First-principles data

| crystal | space group | system | functional | result | expt. |
|---|---|---|---|---|---|
| AgSb3Te4 | I4/mmm | - | r2SCAN+rVV10 | nearest neighbours (Ag–Te) 3.00 Å; nearest neighbours (Sb–Te) 3.05 Å | - |
| InAuNi₂ | #123 | - | GGA-PBEsol | elastic constant C44 98.15 GPa; Drude plasma energy (mean over directions) 3.532 eV; Drude plasma energy (in the basal plane) 3.151 eV; Drude plasma energy (along c) 4.191 eV; resistivity times mean free path, ρλ (mean over directions) 21.99 10⁻¹⁶ Ω m²; resistivity times mean free path, ρλ (in the basal plane) 25.96 10⁻¹⁶ Ω m² | - |
| PdY₂Ge | #38 | - | OFR2 | density of states within about 0.2 eV of the Fermi level 0.475 states/eV per atom; mean Fermi velocity 3.506 10⁵ m/s | - |
| RbCeCoO4 | P21/m | - | r2SCAN+U | energy above hull 134 meV/atom; density 4.90 g/cm³ | - |
| rubidium hexafluorotitanate | #186 | - | r²SCAN | elastic constant (C11) 42.6 GPa; elastic constant (C12) 17.2 GPa; elastic constant (C13) 16.7 GPa; elastic constant (C33) 35.9 GPa; elastic constant (C44) 12.1 GPa | - |
| Pb₂Ir₃Sc₂ | #160 | - | r²SCAN | density 13.36 g/cm³; mean distance to the nearest neighbour 2.762 Å; lattice constant a 4.583 Å; lattice constant c 22.15 Å; mean distance from the Pb site to its first shell of neighbours 2.935 Å | - |
| ZnHgCd₂Se₄ | #8 | ε_biax = +1.6% in the (001) plane | r²SCAN | lowest optical phonon at the zone centre (negative if imaginary) 25.97 cm⁻¹ | - |
| GeMoO2(PO4) | P21/c | - | r2SCAN+U+rVV10 | shear modulus 50 GPa; Young's modulus 126 GPa | - |
| K₃AtBr₂ | #164 | - | HSE | calculated band gap 4.05 eV | - |
| SbS₂₄I₃ | #160 | - | r2SCAN+rVV10 | volume 27.5 Å³/atom | volume = 28.12 Å³/atom (diffraction) |
| Ti5Pt2C3 | R-3m | - | r²SCAN | states at Fermi level with spin-orbit coupling 0.63 per eV per atom; cohesive energy with spin-orbit coupling 6.57 eV/atom | - |
| MnZnAsO₆ | #163 | evaluated at temperature T = 600 K | r2SCAN+U | cubic forces at classical thermal displacements percent of harmonic 23; four phonon percent of heat carrying phonons scattering 13; tunnelling percent of conductivity 19 | - |
| half-Heusler BiRhZr | - | evaluated at temperature T = 300 K | r²SCAN | median free path (heat carriers) 88 nm; median speed (heat carriers) 2.3 km/s; median lifetime (heat carriers) 34 ps | - |
| C₁₅H₁₀O₃ | #9 | - | r2SCAN+rVV10 | mean Bader charge (C) 0.16 e; mean Bader charge (H) 0.13 e; mean Bader charge (O) -1.22 e | - |
| Bi₂V₃P₆O₂₄ | #1 | - | r2SCAN+U | bulk over shear modulus 1.96; longitudinal sound speed 5.27 km/s; transverse sound speed 2.90 km/s; mean sound speed 3.24 km/s; Debye temperature 409 K; minimum lattice thermal conductivity 1.1 W/(m K) | - |
| NdOs4P12 | Im-3 | - | r²SCAN | bulk modulus 188 GPa | - |
| zinc-blende ZnSe | #216 | Na diffusing interstitially, +1 charge state | r²SCAN | migration barrier (in all three dimensions) 0.94 eV | - |
| normal spinel magnesium orthostannate | #227 | positive charge carriers (holes) | HSE06 with spin–orbit coupling | Seebeck coefficient at 600 K (doping 1e+18 per cm³) 809 μV/K; Seebeck coefficient at 600 K (doping 1e+19 per cm³) 611 μV/K; Seebeck coefficient at 600 K (doping 1e+20 per cm³) 413 μV/K; Seebeck coefficient at 600 K (doping 1e+21 per cm³) 220 μV/K | - |
| Y3Zr2N4 | P-3m1 | - | r2SCAN+rVV10 | permittivity at 633 nm (ε1) -4.5; permittivity at 633 nm (ε2) 9.8 | - |
| SnW₄S₁₀ | #8 | nanosheet, 2-layer | PET-OMat-S+D3(BJ) (machine-learned potential) | cleavage energy 0.49 J/m2 | - |
| Bi12GeO20 | I23 | - | r²SCAN | electron density of states mass 2.0 m_e; effective density of conduction states at 300 K 7.1e+19 per cm³; distance to the next conduction band 0.00 eV; hole mass 1.5 m_e; hole density of states mass 2.7 m_e; effective density of valence states at 300 K 1.1e+20 per cm³ | - |
| Na2ZrF6 | P-62m | - | PET-MAD-S 1.6 (machine-learned potential) | lowest optical phonon at the zone centre (negative if imaginary) 57.46 cm⁻¹ | - |
| AuAsO₄ | #15 | - | r2SCAN shifted to the HSE06 gap | onset of direct absorption at 1 per μm 3.93 eV; calculated onset above band gap 0.21 eV; onset of direct absorption at 10 per μm 4.34 eV; direct absorption at 589 nm 0.00 per μm; efficiency of an ideal solar cell 0.5 μm thick by direct absorption 0.1 % | - |
| Cu₂BaGeSe₄ | #152 | K at the Ba position (K(Ba)), growth conditions most conducive to defect formation | r2SCAN+rVV10 with HSE06 band edges | formation energy with Fermi level at valence band top (charge 0) 0.69 eV; formation energy with Fermi level at valence band top (charge -1) 0.75 eV | - |